Crystal  Symmetry  Case  Theory  Result  observed
K5CuAs2  R-3m  -  GGA-PBEsol  CBM effective mass 0.20 m_e  -
γ′-Ni3Al  Pm-3m  -  MS2  ΔHf -0.43 eV/atom  formation enthalpy = -153 kJ/mol, or -0.397 eV/atom (298 K, Knudsen effusion mass spectrometry)
rutile FeF2  P42/mnm  -  rVV10  local spin moment on Fe 3.29 Bohr magnetons  ordered moment = 4 μB (for Fe, 23 K)
C20H24  R-3  -  r²SCAN+rVV10  CBM effective mass 2.10 m_e  -
KNaC2  Pnma  -  r²SCAN  frequency of the strongest IR mode 227 cm^-1; absolute infrared intensity of the most intense band 230 km/mol; total infrared intensity 737 km/mol; max. polar LO freq. 1891 cm^-1  -
BiSeI  C2/m  -  DFT-LDA  calculated Eg^dir 1.261 eV  BiSeI (Pnma): smallest direct gap = 1.39 eV (film, room-temperature photoluminescence peak)
BaMg2Zn3  Cmcm  -  r²SCAN  Bader partial charge averaged over Ba sites 1.21 e; Bader partial charge averaged over Mg sites 1.39 e; Bader partial charge averaged over Zn sites -1.33 e  -
BaYMgNbO6  P1  -  r²SCAN  electric field gradient Vzz at Mg -0.68 ×10²¹ V/m²; Mg quadrupolar asymmetry parameter ηQ 0.19; unsigned quadrupole coupling constant (QCC) of Mg 3.28 MHz; highest zero-field quadrupole resonance frequency of the Mg nuclei 0.978 MHz; electric field gradient Vzz at Nb 1.88 ×10²¹ V/m²; Nb quadrupolar asymmetry parameter ηQ 0.62  -
ScTiNi4Al2  P4/mmm  same cell size and shape as ScTiCu4Al2  r²SCAN  electrical resistivity at 300 K 36.2 uOhm cm  -
Y2Rh3ZnGa4  P-4m2  -  r²SCAN  imaginary dielectric function ε2 (interband only) at 0.5 eV 89; imaginary dielectric function ε2 (interband only) at 0.75 eV 57; imaginary dielectric function ε2 (interband only) at 1 eV 33; imaginary dielectric function ε2 (interband only) at 1.25 eV 28; imaginary dielectric function ε2 (interband only) at 1.5 eV 19; imaginary dielectric function ε2 (interband only) at 2 eV 11  -
Y6SbP4  Cmcm  -  r²SCAN  elastic shear modulus 47.6 GPa; E 119 GPa; lateral contraction ratio ν 0.25; mass per unit volume 4.72 g cm⁻³; bulk modulus (K) 78.3 GPa; elastic anisotropy (universal index) 0.24  -
K3W2O7  I4/mmm  -  r²SCAN+rVV10  mass per unit volume 6.13 g cm⁻³; energy above the convex hull of competing phases 16 meV per atom; cohesive energy (E_coh) 5.66 eV/atom; density of states at the Fermi level 0.30 per eV per atom  -
Na2SrO2  P-3m1  -  BLYP  ΔHf -2.09 eV/atom  -
Co2MoSi  P4/mmm  -  r²SCAN  V/N 11.5 A^3/atom  -
La3As2Se  Immm  -  r²SCAN with the coupling to phonons  Sommerfeld coefficient γ (r2SCAN, SOC-corrected where applicable) 5.34 mJ/(mol K²)  -
Ba2Ag2Se3  C2/m  -  r²SCAN+rVV10 and r²SCAN  electron polaron coupling constant α 0.989; electron polaron binding energy Ep 20 meV; m*_pol (electron) 0.26 m_e; hole–LO-phonon Fröhlich coupling αh 1.89; binding energy E_pol of a hole polaron 39 meV; polaron-renormalised hole mass 1.0 m_e  -
CsDyMgCl6  P312  -  r²SCAN+rVV10 shifted to the HSE06 gap  RI (long-wavelength limit) 1.62; clamped-ion dielectric permittivity ε(∞) 2.62; real part of the complex refractive index at 589 nm 1.64; long-wavelength birefringence 0.005; optical anisotropy Δn (589 nm) 0.006; Vd 45  -
norrishite (KLiMn2Si4O12)  -  -  r²SCAN+U  m*_DOS (electrons) 18 m_e; effective density of states in the conduction band at room temperature 2e+21 cm^-3; energy separation to the next conduction band of the same spin 1.52 eV; m*_DOS,h 24 m_e; valence-band effective DOS at room temperature 2.9e+21 cm^-3; VB1–VB2 splitting in the spin channel of the VBM 0.60 eV  -
NiFeS4  P21/c  -  r²SCAN  ΔHf -0.46 eV/atom  -
Y2PtAg3  Pmm2  -  r²SCAN  density of states at the Fermi level 0.63 per eV per atom  -
hexagonal Laves phase HoOs2  -  -  r²SCAN  ε′(633 nm) -1.8; imaginary part of the dielectric constant at a wavelength of 633 nm 36  -
MgSc3Hf2N6  C2/m  -  r²SCAN  imaginary dielectric function ε2 (interband only) at 0.5 eV 1.8; imaginary dielectric function ε2 (interband only) at 0.75 eV 2.3; imaginary dielectric function ε2 (interband only) at 1 eV 1.1; imaginary dielectric function ε2 (interband only) at 1.25 eV 0.33; imaginary dielectric function ε2 (interband only) at 1.5 eV 0.16; imaginary dielectric function ε2 (interband only) at 2 eV 0.26  -
NiP2TeO9  Pnma  -  r²SCAN+U  maximum spin moment within an atomic sphere 1.72 Bohr magnetons; mean spin splitting ⟨ΔEs⟩ of the filled bands (topmost 1 eV) 0.007 eV; average spin splitting in the lowest 1 eV of unoccupied states 0.049 eV; E(best non-AM order) − E(best AM order) 0.0 meV per magnetic atom  -
C7H9BrCuN  C2/c  -  r²SCAN+rVV10 shifted to the HSE06 gap  calculated absorption threshold measured from the band-gap energy 0.33 eV; threshold energy for direct absorption of 10 per micrometer 3.85 eV; direct optical absorption coefficient α at λ = 589 nm 0.00 per μm; ideal solar cell efficiency for a 0.5 μm thick absorber with direct absorption only 4.2 %  -